At the r²SCAN+rVV10 level, AgNa$_2$Sb (Cmcm) shows a bulk modulus B of 28 GPa. At the MS0 level, Co (Fm-3m) shows a DOS within ~0.4 eV of E$_F$ of 0.637 states/eV per atom, a spin polarization around the Fermi energy of -49.72 % and a maximum spin magnetic moment on a single atom of 1.749 μ_B. Measurements on Co (cubic close-packed (fcc), nanocrystalline, Fm-3m) find an ordered moment of 1.8 μB (film, 21.6 nm, for Co, 300 K, SQUID magnetometry). According to r²SCAN, Ag2Al13 (P-1) has an ε$_1$ at 633 nm of -37 and an Im(ε) at 633 nm of 29. According to Hartree-Fock+SOC, Mg2TiO4 (C2/m) has an average volume per atom of 11.5 Å^3/atom. According to r²SCAN, Co$_2$PtSc$_3$ (P4/mmm) has a formation energy of -0.67 eV/atom. At the r²SCAN level, C$_2$InNb$_4$Se (P$\bar{6}$m2) shows a C 2p electron count per atom (filled states) of 3.2, a normalized first moment of the occupied C 2p projected density of states about E$_F$ of -4.80 eV, a Se 4p electron count per atom (filled states) of 4.4 and a normalized first moment of the occupied Se 4p projected density of states about E$_F$ of -5.35 eV. According to r²SCAN, Nb$_4$O$_5$ (P4$_2$/nmc) has a crystal density of 7.02 g cm⁻³, an energy above the convex hull of competing phases of 14 meV/atom and an atomization energy per atom of 6.85 eV/atom. According to r²SCAN+rVV10, Eu$_3$H$_4$O$_5$ (P$\bar{3}$m1) has an interband part of Im ε(ω) at a photon energy of 0.5 eV of 7.5, an interband part of Im ε(ω) at a photon energy of 0.75 eV of 4.3, an interband part of Im ε(ω) at a photon energy of 1 eV of 4.1, an interband part of Im ε(ω) at a photon energy of 1.25 eV of 4.1, an interband part of Im ε(ω) at a photon energy of 1.5 eV of 2.7 and an interband part of Im ε(ω) at a photon energy of 2 eV of 1.9. According to r²SCAN+rVV10, the (103) face of Ag$_2$HgSe$_4$Si (I$\bar{4}$2m) (top layer Se, then Si and, on the other side, top layer Ag, then Se) has an average surface energy of 0.43 J m-2 and a half the trace of the mean surface stress tensor (tensile positive) of 0.3 N/m. At the r²SCAN level, BaCrO$_6$Os (P312) shows a formation energy of -2.02 eV/atom. According to r²SCAN+U, TiVO3 (R-3) has a net spin moment of 0.00 μB per atom. At the r²SCAN+D4 level, MgO$_8$S$_2$Sr (R$\bar{3}$) shows a static dielectric constant of 7.9.